First-principles data

formula	symmetry	case	method	remark	result	experiment
Np2NaCs3O9	P-3m1	-	r²SCAN shifted to the HSE06 gap + SOC	-	static index of refraction (electronic only) 2.08; high-frequency relative permittivity 4.32; RI at 589 nm 2.19; birefringence in the long-wavelength limit 0.000; optical birefringence at 589 nm 0.002; threshold energy for direct absorption of 1 per micrometer 2.51 eV	-
CrNdOSe2	C2/m	at T = 600 K	r2SCAN meta-GGA	-	lattice thermal conductivity κ_L 3.2 W/(m K); lattice thermal conductivity κ_l in the absence of isotopic disorder 3.2 W/(m K); lattice thermal conductivity of a polycrystal with 100 nm grains 2.6 W/(m K); lattice thermal diffusivity (D_lat) 1.5 mm²/s; isochoric heat capacity per unit volume 2.17 MJ/(m³ K); heat-capacity-weighted mean anharmonic linewidth relative to frequency (%) 2.0	-
Pnnm RuAs2 (001) covered by I-42d ZnSnP2 (101)	-	-	r²SCAN+rVV10	-	work of separation 1.55 J m-2; closest atomic contact across the interface 2.35 angstrom; interface dipole potential -0.25 eV	-
InCo2Zr2	Cmmm	-	r2SCAN meta-GGA	-	mean atoms-in-molecules (AIM) basin volume for Zr 15.2 Å^3; mean atoms-in-molecules (AIM) basin volume for Co 16.2 Å^3; mean atoms-in-molecules (AIM) basin volume for In 25.8 Å^3	-
Hf3ZrO8	P1	-	r2SCAN meta-GGA	signs depend on the cell's orientation	Pockels coefficient r11 -0.24 pm/V; Pockels coefficient r13 0.23 pm/V; Pockels coefficient r63 -0.17 pm/V; Pockels coefficient r51 0.16 pm/V; Pockels coefficient r21 -0.13 pm/V; Pockels coefficient r41 -0.12 pm/V	-
C17H12O5	P21	-	r²SCAN+rVV10 shifted to the HSE06 gap	-	n (λ = 589 nm, E at 48° to a) 1.65; refractive index n along [010] at λ = 589 nm 2.10; refractive index (589 nm, 30° from c) 2.16	-
PdAuZnAl	P4mm	-	r2SCAN meta-GGA	-	Pd 4d electron count per atom (filled states) 9.5; E_F-referenced center of mass of the occupied Pd 4d partial DOS -3.81 eV; Au 5d electron count per atom (filled states) 9.7; E_F-referenced center of mass of the occupied Au 5d partial DOS -5.55 eV; Zn 3d electron count per atom (filled states) 10; E_F-referenced center of mass of the occupied Zn 3d partial DOS -7.79 eV	-
CuTmGe	P63/mmc	-	r2SCAN meta-GGA	-	C11 222 GPa; C12 71.2 GPa; C13 62.8 GPa; C33 119 GPa; C44 63.6 GPa	-
Pd8CuTe2	Immm	-	r2SCAN meta-GGA	-	unscreened free-electron (Drude) plasma energy 3.74 eV; minimum unscreened plasma energy over polarizations 3.21 eV; LSPR quality factor −ε′/ε″ (λ = 633 nm) 0.44; solar absorptance α_s (opaque) 35 %; visible light transmittance of a 10 nm film 25 %; hyperbolic bandwidth 0.00 eV	-
BiGa2SbSe8	Cmmm	-	DFT (PBEsol)	-	softest optical mode frequency at q = 0 (negative if unstable) -91.33 cm-1	-
In4NP2Bi	P3m1	-	HSE06 hybrid DFT	without LO-TO splitting	highest Γ-point phonon frequency 530 cm-1	-
VMn2Co3	Cmmm	-	r²SCAN + SOC	-	μ₀M_spin 1.62 T	-
CdZn3S3Se	R3m	+4.5% shear strain between [0001] and [11-20]	r2SCAN meta-GGA	-	softest optical mode frequency at q = 0 (negative if unstable) 40.30 cm-1	-
Y6As5Se	C2/m	-	r2SCAN meta-GGA	-	interband part of Im ε(ω) at a photon energy of 0.5 eV 0.38; interband part of Im ε(ω) at a photon energy of 0.75 eV 0.13; interband part of Im ε(ω) at a photon energy of 1 eV 0.07; interband part of Im ε(ω) at a photon energy of 1.25 eV 0.04; interband part of Im ε(ω) at a photon energy of 1.5 eV 0.60; interband part of Im ε(ω) at a photon energy of 2 eV 6.8	-
Al2SrO4	P63	zinc at an interstitial site	r²SCAN, against HSE06's band edges	-	defect donor level below the conduction band edge 1.59 eV; distance of the deepest charge transition level from the closer band edge 1.59 eV	-
InPd14Cr	P4/mmm	-	r2SCAN meta-GGA	-	In 5p electron count per atom (filled states) 2.0; E_F-referenced center of mass of the occupied In 5p partial DOS -3.81 eV	-
BiUSe4	C2/m	-	r²SCAN+rVV10 shifted to the HSE06 gap	-	calculated absorption onset relative to the band gap 0.15 eV; threshold energy for direct absorption of 10 per micrometer 2.43 eV; α_direct at λ = 589 nm 5.6 per μm; ideal solar cell efficiency for a 0.5 μm thick absorber with direct absorption only 24.1 %	-
R-3 MgTiO3 (01-12) covered by P63mc MoN (11-20)	-	-	r²SCAN+rVV10	this method failed a lab check: work of separation	work of separation 2.80 J m-2	-
Rb2AgBi	Cmcm	-	r²SCAN+rVV10	-	calculated electronic band gap 1.1 eV	-
zinc-blende AlP	F-43m	-	r²SCANh	-	calculated smallest direct gap 4.44 eV	smallest direct gap 3.56 eV (300 K)
B20-type MnGe	-	ε = +3% along [001], all other strain components zero	HSE06 hybrid DFT	-	near-Fermi-level density of states (DOS, window half-width ≈ 0.2 eV) 0.438 states/eV per atom; spin polarization near the Fermi level -26.58 %; largest single-site spin moment (m_max) 3.300 μ_B	unstrained MnGe (B20 cubic, P213): ordered moment 1.83 μB (for Mn, 10 K, neutron powder diffraction)
Mg31SnTe24S8	Cmm2	-	HSEsol	-	atomic volume 30 A^3/atom	-
BaNiS2O8	C2/m	(1 1 0) slab, O termination above S, O and 2 O, from the bulk band edges	HSE06 hybrid DFT	-	surface electron affinity χ 4.2 eV	-
Pnma Bi2S3 (100) covered by P4/nmm LaOF (100)	-	-	r²SCAN+rVV10	-	work of separation 0.57 J m-2; closest atomic contact across the interface 2.34 angstrom; interface dipole potential -1.54 eV	-